Calculations on Cu2CaO2 in #141 with r²SCAN yield a static dielectric constant of 22.1.
Calculations on ZrBi2BaO6 in #148 with PBEsol yield a static dielectric constant of 48.5.
With r²SCAN, we obtain for CdSr2O3 in #139 (8 GPa) a static dielectric constant of 22.1.
Calculations on trivanadium heptoxide in #15 with r2SCAN+U and HSE06 yield a static dielectric constant of 15.4.
Calculations on LaBa2SbO6 in #12 with r²SCAN yield a static dielectric constant of 21.9. Experiment gives LaBa2SbO6 (R-3) a static permittivity of 15.8 (polycrystal, resonant modes of a filled microwave cavity).
With r²SCAN, we obtain for Zr4Sr3BaO12 in #6 a static dielectric constant of 39.6.
With PBEsol+U, we obtain for bismuth ferrite in #160 a static dielectric constant of 32.8. Experiment gives BiFeO3 (R3c) a static permittivity of 40 (300 K, at 9.4 GHz).
Calculations on HgAg2SiTeS3 in #8 with r2SCAN and r2SCAN+rVV10 yield a static dielectric constant of 14.8.
Calculations on CaTiP2O8 in #15 with r²SCAN yield a static dielectric constant of 13.2.
Calculations on wolframite-type ScTaO4 in P2/c (+1% uniaxial strain along [100]) with r2SCAN+D3(BJ) yield a static dielectric constant of 21.9.
With r²SCAN, we obtain for Tl2MgCaBrCl5 in #1 (4 GPa) a static dielectric constant of 11.5.
With HSE06, we obtain for W2BaO6 in #12 a static dielectric constant of 13.3.
With r2SCAN+U and HSE06, we obtain for VGaF6 in #148 a static dielectric constant of 6.1.
Calculations on Bi2ZnB2O7 in Pba2 with r²SCAN yield a static dielectric constant of 19.8. When it is measured, the static permittivity is 18.3 (orthorhombic, single crystal, 298 K, component eps33, constant stress).
With r2SCAN+D3(BJ), we obtain for NaC9H7O7 in P-1 (-1.5% uniaxial strain along [001]) a static dielectric constant of 4.4.
Calculations on ordered Ba0.5Sr0.5O2 in #59 (2:2 superlattice) with r2SCAN+D3(BJ)-ATM yield a static dielectric constant of 10.1.
With revPBE+D3, we obtain for spinel cobalt chromite (remark: D3 may have made this false) a static dielectric constant of 16.5.
With r2SCAN and r2SCAN+rVV10, we obtain for titanium azide trichloride in #2 a static dielectric constant of 5.9.
Calculations on ZnSiO3 in Pnma with PBEsol yield a static dielectric constant of 19.6.
With HSE06+D3, we obtain for magnesium silicide in #225 a static dielectric constant of 18.6. Experiment gives it a static permittivity of 20 (300 K, quoted from Madelung's handbook).
With r2SCAN+U and HSE06, we obtain for CrMnAsO6 in #102 a static dielectric constant of 14.5.
With r²SCAN, we obtain for GaAl(BO3)2 in R-3 a static dielectric constant of 9.0.
Calculations on Al4SiGe3P4 in #8 ((001)-plane biaxial strain: -2%) with r²SCAN (remark: doubtful) yield a static dielectric constant of 11.0.
Calculations on barium tetragermanate in #150 ((11-20)-plane biaxial strain: -1.6%) with PBEsol (remark: doubtful: the cell isn't fully relaxed) yield a static dielectric constant of 12.4.
With r²SCAN, we obtain for AlBiTeO6 in #149 a static dielectric constant of 22.5.
With r2SCAN+D3(BJ), we obtain for beryllium peroxide in #205 a static dielectric constant of 14.5.
Calculations on Th4N4Br3Cl in #107 with PBEsol yield a static dielectric constant of 21.8.
Calculations on Cd3SeS2 in #43 with r2SCAN and r2SCAN+rVV10 yield a static dielectric constant of 9.3.
With r²SCAN, we obtain for silica in #72 (-3.6% biaxial strain in (010), no Poisson relaxation) a static dielectric constant of 4.6. Measurements on unstrained SiO2 (amorphous) find a static permittivity of 3.9 (298 K).
Calculations on NiW3P6O24 in #1 with r2SCAN+U and HSE06 yield a static dielectric constant of 10.1.
Calculations on Al2NiS4 in #74 with r2SCAN and HSE06 yield a static dielectric constant of 11.0.
Calculations on SrHOI in P63mc with r²SCAN yield a static dielectric constant of 6.8.